Calculated properties

silver zinc gallium telluride AgZn$_{2}$GaTe$_{4}$ (I$\bar{4}$2m, tetragonal) by HSE -> computed smallest direct gap 1.652 eV
SnSSe (I2$_{1}$2$_{1}$2$_{1}$, orthorhombic), on the lattice of GeSSe by HSE -> computed smallest direct gap 2.394 eV
hexagonal-diamond germanium (P6$_{3}$/mmc, hexagonal) by r²SCAN (remark: doubtful: the gap is so narrow that the bands may be crossed or inverted) -> computed smallest direct gap 0.069 eV
AgNCO (P2$_{1}$/m, monoclinic), -1% biaxial strain in the (001) plane by r2SCAN+D3(BJ) -> computed smallest direct gap 3.496 eV
chalcopyrite MgSiP2 (I-42d), -4.5% uniaxial strain along [110], other dimensions held by MS-B86bl -> computed smallest direct gap 1.583 eV; vs experiment: unstrained MgSiP2 (chalcopyrite, I-42d): band gap 2.34 eV (UV-vis-NIR transmittance)
hafnium zirconium tin sulfide Hf$_{2}$ZrSnS$_{8}$ (P1, triclinic), at 1 GPa by HSE06+D3(BJ) -> computed smallest direct gap 1.553 eV
stannite Cu$_{2}$HgGeS$_{4}$, -3% biaxial strain in the (110) plane, other dimensions held by HSE -> computed smallest direct gap 1.263 eV, elastic strain energy 20.28 meV per atom, ⟨σ$_{∥}$⟩ (tension positive) -5.731 GPa; vs experiment: unstrained Cu2HgGeS4 (high-temperature orthorhombic, Pmn21): band gap 1.6 eV
Sn$_{3}$Pt$_{2}$S$_{8}$Se$_{2}$ (P3m1, trigonal), -0.5% uniaxial strain along [11-20] by DD-r2SCANH -> computed smallest direct gap 2.168 eV